When a statistically disordered mixed crystal of ZrFeSi0.25P0.75 (Pnma, orthorhombic) is calculated with DFT (r2SCAN), the volume is 14.8 Å³ per atom. When V3Rh2Pt3 intermetallic (Immm, orthorhombic) is calculated with DFT (r2SCAN), the plasma frequency is 3.15 eV, the rms Fermi velocity is 2.95 ×10⁵ m/s, the resistivity times mean free path is 16.4 ×10⁻¹⁶ Ω m², the lowest plasma frequency is 2.16 eV, the highest plasma frequency is 3.64 eV and the resistivity times mean free path along best axis is 12.3 ×10⁻¹⁶ Ω m². We ran DFT (r2SCAN) on AgIrF7 (Pnma) and found that its field gradient Vzz (Ag) is 10.6 ×10²¹ V/m². We ran DFT (r2SCAN) on NiRh intermetallic (C2/m, monoclinic) and found that its electrons per atom (filled shells, Ni 3d) is 8.7, its band centre from the Fermi level (filled shells, Ni 3d) is -2.23 eV, its electrons per atom (filled shells, Rh 4d) is 8.3 and its band centre from the Fermi level (filled shells, Rh 4d) is -2.99 eV. We ran DFT (r2SCAN) on MgPt2Ga intermetallic (I4/mmm, tetragonal) and found that its resistivity times mean free path, ρλ (in the basal plane) is 20.37 10⁻¹⁶ Ω m² and its resistivity times mean free path, ρλ (along c) is 6.851 10⁻¹⁶ Ω m². When the manganese platinum nitride Mn2PtN (I-4m2, tetragonal) is calculated with DFT (r2SCAN), the formation energy is -0.52 eV per atom. We ran r²SCAN+rVV10 on the strontium silver telluride Sr2AgTe3 (Cmcm, orthorhombic) and found that its states at the Fermi level per eV per atom of its element (Ag 4d) is 0.30, its states at the Fermi level per eV per atom of its element (Sr 4d) is 0.18, its states at the Fermi level per eV per atom of its element (Te 5s) is 0.009 and its states at the Fermi level per eV per atom of its element (Te 5p) is 1.01. We ran r²SCAN+rVV10 on the cesium copper americium chloride Cs2CuAmCl6 (Fm-3m, cubic) and found that its quadrupole coupling size (Cu) is 2.50 MHz, its highest NQR line (Cu) is 1.25 MHz, its field gradient Vzz (Cl) is 6.93 ×10²¹ V/m², its field gradient's asymmetry (Cl) is 0.04, its quadrupole coupling size (Cl) is 13.7 MHz and its highest NQR line (Cl) is 6.85 MHz. When MoVB4 (P6/mmm) is calculated with AM05 (remark: doubtful: it includes the strain energy of another functional's geometry), the formation energy is -0.61 eV per atom. When RbCr5O8 (C2/m) is calculated with r²SCAN+U shifted to the HSE06 gap, the onset of direct absorption at 1 per μm is 4.45 eV, the calculated onset above band gap is 0.23 eV, the onset of direct absorption at 10 per μm is 4.78 eV, the direct absorption at 589 nm is 0.00 per μm and the efficiency of an ideal solar cell 0.5 μm thick by direct absorption is 0.0 %. When AgCuHgSiSe4 (I-4, tetragonal) is calculated with r²SCAN + SOC, the valence split off energy is 0.12 eV, the valence spin splitting is 1 meV, the valence spin splitting coefficient α is 0.28 eV Å, the conduction spin splitting is 1 meV and the conduction spin splitting coefficient α is 0.35 eV Å. We ran r²SCAN+rVV10 on C18H18N2 (P-1, triclinic) and found that its bulk over shear modulus is 2.61, its longitudinal sound speed is 3.83 km/s, its transverse sound speed is 1.93 km/s, its mean sound speed is 2.16 km/s, its Debye temperature is 309 K and its minimum lattice thermal conductivity is 0.99 W/(m K). We ran DFT (r2SCAN) on the (110) surface plane of pyrochlore Gd2Ru2O7 (terminated by half a plane of O, with half a plane of GdRu, half a plane of O and GdRuO3 beneath) and found that its calculated gap at face is 0.00 eV. We ran r²SCAN + SOC on Sr2(O2)F2 (C2/m, monoclinic) and found that its r2SCAN gap with the coupling is 3.50 eV. When Gd2Si2O7 (C2/m, monoclinic) is calculated with DFT (r2SCAN), the mean phonon frequency (Gd) is 138 cm-1, the mean phonon frequency (Si) is 586 cm-1 and the mean phonon frequency (O) is 477 cm-1. We ran r²SCAN+rVV10 on the cesium silver selenide Cs3AgSe2 (R-3c, rhombohedral) and found that its formation energy is -1.07 eV per atom. When In2Ta2NbS6 (R32) is calculated with DFT (r2SCAN), the states at Fermi level with spin-orbit coupling is 0.25 per eV per atom. When the thallium lead hafnium sulfide Tl2PbHfS4 (C2/c, monoclinic) (at 300 K) is calculated with r²SCAN+rVV10, the lattice thermal conductivity is 0.97 W/(m K), the isotopically pure lattice thermal conductivity is 0.97 W/(m K), the lattice thermal conductivity in 100 nm grains is 0.79 W/(m K), the lattice thermal diffusivity is 0.62 mm²/s, the isochoric heat capacity is 1.56 MJ/(m³ K) and the heat capacity weighted anharmonic linewidth percent of frequency is 5.3. When an O-site vacancy in strontium calcium oxide SrCa5O6 (C2/m, monoclinic) (site 8j at 0.24 0.33 0.75, in the growth that favours it most) is calculated with r²SCAN with HSE06 band edges (remark: further charges may be stable), the formation energy with Fermi level at valence band top (charge +2) is -4.97 eV, the formation energy with Fermi level at valence band top (charge +1) is -2.71 eV and the formation energy with Fermi level at valence band top (charge 0) is 1.27 eV. We ran DFT (r2SCAN) on the palladium indium silicide Pd8InSi2 (C2/m, monoclinic) and found that its mean Bader basin volume (Pd) is 16.9 Å³, its mean Bader basin volume (In) is 15.5 Å³ and its mean Bader basin volume (Si) is 9.4 Å³. When the (001) surface plane of γ-CuTi-type TiAg (Ag-terminated, with Ti beneath) is calculated with DFT (r2SCAN), the work function is 3.62 eV. We ran DFT (r2SCAN) on YCo5 (P6/mmm) and found that its magnetisation is 1.12 T. Measurements on it find a saturation magnetisation of 1.094 T (CaCu5 type). We ran DFT (r2SCAN) on the scandium zirconium selenide ScZr4Se8 (R-3m, rhombohedral) and found that its resistivity times mean free path along worst axis is 55.6 ×10⁻¹⁶ Ω m². We ran DFT (r2SCAN) on the lanthanum silver silicide La3Ag4Si2 (C2/m, monoclinic) and found that its electrons per atom (filled shells, La 5d) is 2.1, its band centre from the Fermi level (filled shells, La 5d) is -2.36 eV, its electrons per atom (filled shells, La 4f) is 0.2, its band centre from the Fermi level (filled shells, La 4f) is -1.71 eV, its electrons per atom (filled shells, Ag 4d) is 9.7 and its band centre from the Fermi level (filled shells, Ag 4d) is -5.27 eV. When the beryllium iron fluoride BeFeF5 (Pnma, orthorhombic) is calculated with r²SCAN+U, the energy above hull is 27 meV/atom and the density is 2.67 g/cm³. We ran r²SCAN+rVV10 on the lanthanum zirconium selenide LaZr4Se8 (R-3m, rhombohedral) and found that its width of hyperbolic range is 0.73 eV and its mean interband ε2 from 800 to 2500 nm is 2.5. When SbSeI (Pnma, orthorhombic) is calculated with hybrid DFT (HSE06), the formation energy is -0.34 eV per atom. In the lab, it shows a formation enthalpy of -77.31 kJ/mol (powder, 298 K, electromotive force). When stannite-type Cu2ZnSnS4 is calculated with r²SCAN + SOC (remark: The undoped crystal's own electrons and holes change the coefficient by 10 μV/K or more up to 10¹⁹ per cm³ at 600 K and up to 10²⁰ at 900 K, and the second set's often at heavier doping and lower temperature too. Those values, of which some even have their sign reversed, hang on the gap, and on giving electrons and holes the same relaxation time. r2SCAN usually makes a gap too narrow. HSE06 gives these bands a gap of 1.16 eV), the undoped conductivity over relaxation time (300 K) is 0.0029 ×10¹⁸ per Ω m s, the undoped conductivity over relaxation time (600 K) is 0.19 ×10¹⁸ per Ω m s and the undoped conductivity over relaxation time (900 K) is 0.91 ×10¹⁸ per Ω m s. When the (110) surface plane of silver zinc telluride AgZnTe2 (I-42d, tetragonal) (6.6 Å film) is calculated with DFT (r2SCAN), the work function is 5.68 eV. We ran DFT (r2SCAN) on ScCoNiSn intermetallic (F-43m, cubic) and found that its plasma frequency is 3.32 eV, its rms Fermi velocity is 5.26 ×10⁵ m/s, its resistivity times mean free path is 26.5 ×10⁻¹⁶ Ω m² and its spin polarisation of current is 96 %. We ran DFT (r2SCAN) on O3-NaRhO2 (R-3m) and found that its density is 6.11 g/cm³, its energy above competing phases is -79 meV/atom and its cohesive energy is 4.40 eV/atom. We ran DFT (r2SCAN) on Hf9Si8N16 (P-31m, trigonal) and found that its formation energy is -1.40 eV per atom.